{"compound": "B2 RhIn", "method": "PBE", "density of states N(E) averaged over approximately E_F ± 0.2 eV [states/eV per atom]": 0.589, "avg. Fermi velocity v_F [10⁵ m/s]": 3.942, "direction-averaged Drude plasma frequency [eV]": 4.820, "⟨ρλ⟩ (orientational average) [10⁻¹⁶ Ω m²]": 12.19}
{"compound": "Ca-Cu compound CaCu2", "space_group": "Imma, No. 74", "method": "PBEsol", "mass per unit volume [g cm⁻³]": 5.22, "DOS at the Fermi level [per eV per atom]": 0.38}
{"compound": "Li-Ca-Ag compound Li2CaAg", "space_group": "Fm-3m, No. 225", "method": "r²SCAN", "mass per unit volume [g cm⁻³]": 3.17, "E_coh [eV/atom]": 2.08, "DOS at the Fermi level [per eV per atom]": 0.59}
{"compound": "Li2CuO2 (lithium copper oxide)", "space_group": "Immm, No. 71", "method": "HSE06", "largest site-resolved magnetic moment [μB]": 0.71, "saturation magnetization [T]": 0.00, "energy by which FM order is favored over the best competing order [meV per magnetic atom]": -1, "experimental value": "ordered moment = 0.92 μB (for Cu, very low temperature), saturation moment per atom = 0.198 μB (single crystal, in a saturating field, 1.45 K, pulsed-field magnetization to 60 T)"}
{"compound": "WHfN2 (tungsten hafnium nitride)", "space_group": "P-6m2, No. 187", "system": "on the lattice of WMoN2", "method": "PBEsol", "phonon-limited in-plane resistivity ρ_ab at room temperature [μΩ·cm]": 14.85, "ρ_ph(300 K) along c [μΩ·cm]": 132.5, "λ_e-ph": 0.155, "average distance an electron travels between collisions at room temperature [nm]": 16.43}
{"compound": "MgZn2-type ThTc2", "method": "PBEsol", "intrinsic coherence length ξ_0 [nm]": 120, "electron–phonon coupling constant times mean square phonon energy [meV²]": 131, "superconducting gap variation over the Fermi surface [%]": 33, "London penetration depth λ_L in the clean limit [nm]": 69, "ω_ln [meV]": 8.7}
{"compound": "V3HO3", "space_group": "Pm-3m, No. 221", "method": "PBE", "mass per unit volume [g cm⁻³]": 5.48, "E_compound − E_competing phases [meV atom⁻¹]": -48, "E_coh [eV/atom]": 5.73, "DOS at the Fermi level [per eV per atom]": 0.53}
{"compound": "KTaS3", "space_group": "Pm-3m", "method": "r2SCAN+rVV10", "density of states N(E) averaged over approximately E_F ± 0.2 eV [states/eV per atom]": 0.302, "arithmetic mean of the Voigt and Reuss shear moduli [GPa]": 49.45, "Young's modulus (Voigt–Reuss–Hill average) [GPa]": 125.8, "C11 [GPa]": 187.3, "C12 [GPa]": 44.34, "C44 [GPa]": 38.50}
{"compound": "Si4BC4S", "space_group": "P-3m1, No. 164", "method": "r2SCAN+rVV10", "formation energy [eV/atom]": -0.34}
{"compound": "FeSeS", "space_group": "P2/m, No. 10", "system": "1 + 1 superlattice", "method": "PBEsol", "atomic volume [A^3/atom]": 14.6}
{"compound": "Na3As-type Na3P", "method": "r²SCAN", "net magnetization [μ_B/atom]": 0.00}
{"compound": "Ca3CdO4 (calcium cadmium oxide)", "space_group": "Pm-3m, No. 221", "method": "PET-OMAD-S (machine-learned potential)", "bulk modulus B_0 [GPa]": 115}